Calculated properties

formula; symmetry; system; measured; theory; remark; result
YbVO₄; I4₁/amd; -; a = 7.034, c = 6.243 Å (tetragonal); B3LYP; -; "a-axis length 7.104 Å; c-axis lattice parameter 6.281 Å"
CoPtZn₂; P4/mmm; -; -; DFT-r2SCAN; -; "a-axis length 3.842 Å; c-axis lattice parameter 3.607 Å"
ZrAl2Si; I4/mmm; -; -; DFT-r2SCAN; -; "a-axis length 3.840 Å; c-axis lattice parameter 9.029 Å; theoretical density 4.323 g/cm3; avg. NN distance rNN 2.715 Å; shortest interatomic distance 2.715 Å"
Ni2TaAl; Fm-3m; -; a = 5.949 Å (Cu2MnAl type); revPBE; -; a-axis length 6.017 Å
HfFe₂Al; Fm-3m; -; -; DFT-PBEsol; -; "a-axis length 5.952 Å; theoretical density 9.991 g/cm3; avg. NN distance rNN 2.577 Å; minimum first-shell distance around Hf 2.577 Å; longest center-to-vertex distance in the Hf coordination polyhedron 2.577 Å"
Ag2IrCl6; R-3; -; -; r²SCAN+D3(BJ); -; "a-axis length 6.579 Å; c-axis lattice parameter 16.08 Å; theoretical density 5.128 g/cm3; avg. NN distance rNN 2.410 Å"
CsErZnSe3; Cmcm; -; a = 4.117, b = 15.816, c = 10.857 Å (153 K, diffraction, on the paper's own axes); revPBE; -; "a-axis length 4.208 Å; cell parameter along the b axis 16.691 Å; c-axis lattice parameter 11.061 Å"
Sr₄AuN₂I; R-3m; selenium atom occupying an iodine lattice site, 1 in 4; -; DFT-r2SCAN; -; "a-axis length 3.959 Å; c-axis lattice parameter 44.67 Å; average distance from the dopant site to its 6 nearest neighbors 3.241 Å; relative change in volume per atom -1.592 %"
Mn₃B₄; Immm; -; a = 2.96, b = 3.032, c = 12.86 Å (diffraction, on the paper's own axes); rVV10; -; "a-axis length 2.956 Å; cell parameter along the b axis 2.990 Å; c-axis lattice parameter 12.661 Å"
BaCoF₄; Cmc2₁; -; a = 4.21, b = 14.628, c = 5.852 Å (diffraction, on the paper's own axes); r²SCAN+D4; -; "a-axis length 4.199 Å; cell parameter along the b axis 14.430 Å; c-axis lattice parameter 5.826 Å"
bixbyite In₂O₃; -; -; a = 10.117 Å (C-rare earth, 298 K); r²SCAN+D4; -; a-axis length 10.135 Å
lorandite (TlAsS₂); -; -; -; SCAN; -; "a-axis length 6.176 Å; cell parameter along the b axis 11.447 Å; c-axis lattice parameter 12.513 Å; lattice parameter β 104.80 degrees"
CaIn3; Pm-3m; -; -; DFT-PBEsol; -; "a-axis length 4.636 Å; theoretical density 6.409 g/cm3; avg. NN distance rNN 3.278 Å"
BaZnSb2; P4/nmm; +2.4% biaxial strain in the (001) plane; unstrained BaZnSb2 (SrZnBi2 type, I4/mmm): density 6.12 g/cm³ (single crystal, X-ray density, X-ray diffraction); DFT-r2SCAN; -; "a-axis length 4.577 Å; c-axis lattice parameter 11.92 Å; theoretical density 5.933 g/cm3; avg. NN distance rNN 3.095 Å; minimum first-shell distance around Ba 3.595 Å; longest center-to-vertex distance in the Ba coordination polyhedron 3.879 Å"
Zr6CoIn2; P-62m; -; -; DFT-r2SCAN; -; "a-axis length 8.096 Å; c-axis lattice parameter 3.411 Å; theoretical density 7.168 g/cm3; avg. NN distance rNN 2.829 Å"
TlGaF6; R-3; -; -; DFT-r2SCAN; -; "a-axis length 5.088 Å; c-axis lattice parameter 14.20 Å; theoretical density 6.073 g/cm3"
Cs₂AuH₅; I4mm; barium atom occupying a cesium lattice site, 1 in 8; -; DFT-r2SCAN; -; "a-axis length 6.148 Å; c-axis lattice parameter 9.240 Å; average distance from the dopant site to its 10 nearest neighbors 2.935 Å; relative change in volume per atom -5.654 %"
Li₂In₂SiS₆; Cc; -; a = 12.074, b = 7.022, c = 12.08 Å (single crystal, 296 K, single-crystal diffraction, on the paper's own axes); DFT-PBEsol; -; "a-axis length 12.050 Å; cell parameter along the b axis 6.999 Å; c-axis lattice parameter 12.026 Å; lattice parameter β 110.33 degrees"
CaMg2Cu2; P-1; -; -; DFT-PBEsol; -; "a-axis length 4.014 Å; cell parameter along the b axis 5.176 Å; c-axis lattice parameter 5.543 Å; theoretical density 3.440 g/cm3; avg. NN distance rNN 2.641 Å; mean separation ⟨d⟩ between calcium and its 6 closest neighbors 3.028 Å"
Rh₃NiAl₆; P3m1; -; -; DFT-r2SCAN; -; "a-axis length 4.119 Å; c-axis lattice parameter 10.14 Å"
wurtzite AgI; -; -; a = 4.58, c = 7.49 Å (wurtzite, 93 K); HSE06+D3; -; "a-axis length 4.566 Å; c-axis lattice parameter 7.489 Å"
KIrS2; P-3m1; -; -; DFT-HSE06; -; "a-axis length 3.672 Å; c-axis lattice parameter 6.930 Å; theoretical density 6.063 g/cm3; avg. NN distance rNN 2.590 Å; shortest interatomic distance 2.402 Å"
Ba₈Sb₅Te; I-4; -; -; DFT-r2SCAN; -; "a-axis length 10.52 Å; c-axis lattice parameter 10.52 Å"
ordered LiBaP₀.₅Sb₀.₅; P-6m2; -; -; DFT-r2SCAN; -; "a-axis length 4.719 Å; c-axis lattice parameter 8.967 Å"
Li₂B₄O₇; I4₁cd; -; a = 9.477, c = 10.286 Å (tetragonal); RPBE; it relaxed far from the starting structure; "a-axis length 9.665 Å; c-axis lattice parameter 11.268 Å"
K2CrO4; Pnma; -; a = 7.663, b = 5.922, c = 10.388 Å (diffraction, on the paper's own axes); BEEF-vdW; -; "a-axis length 7.824 Å; cell parameter along the b axis 6.095 Å; c-axis lattice parameter 10.668 Å"
ordered Hf₀.₅Ti₀.₅PdW; Imm2; -; -; DFT-r2SCAN; -; "a-axis length 5.046 Å; cell parameter along the b axis 5.205 Å; c-axis lattice parameter 7.778 Å; theoretical density 13.12 g/cm3; avg. NN distance rNN 2.683 Å; minimum first-shell distance around Hf 3.012 Å"
Sr₂AgHgBi₂; P3m1; +1.5% biaxial strain in the (0001) plane; -; DFT-r2SCAN; -; "a-axis length 4.991 Å; c-axis lattice parameter 17.91 Å; theoretical density 7.750 g/cm3; avg. NN distance rNN 3.129 Å; minimum first-shell distance around Ag 2.887 Å; longest center-to-vertex distance in the Ag coordination polyhedron 2.888 Å"
Ta₆Mo; -; (10-11)-oriented slab, about 8 Å thick ({653} on the underlying cubic axes); -; DFT-PBEsol; -; "a-axis length 7.080 Å; cell parameter along the b axis 7.080 Å; avg. NN distance rNN 2.691 Å; thickness d from the bottommost to the topmost atom 7.300 Å"
ZnSe; I4/m; -; ZnSe (F-43m): density 5.27 g/cm³ (300 K); DFT-PBEsol; -; "a-axis length 10.34 Å; c-axis lattice parameter 3.987 Å; theoretical density 4.498 g/cm3; avg. NN distance rNN 2.399 Å; mean separation ⟨d⟩ between selenium and its 4 closest neighbors 2.455 Å"
BaMgZn₂; R3m; +1% uniaxial strain along [0001]; -; DFT-r2SCAN; -; "a-axis length 4.495 Å; c-axis lattice parameter 18.97 Å; theoretical density 4.387 g/cm3; avg. NN distance rNN 2.877 Å; minimum first-shell distance around Zn 2.596 Å; longest center-to-vertex distance in the Zn coordination polyhedron 2.793 Å"
C₂₂H₁₂S₂; P2₁; -; a = 6.187, b = 7.662, c = 16.21 Å (single crystal, 293 K, single-crystal X-ray diffraction, on the paper's own axes); rVV10; -; "a-axis length 6.125 Å; cell parameter along the b axis 7.479 Å; c-axis lattice parameter 16.11 Å; theoretical density 1.533 g/cm3; avg. NN distance rNN 1.213 Å; angle between the a and c axes of the conventional cell 92.16 degrees"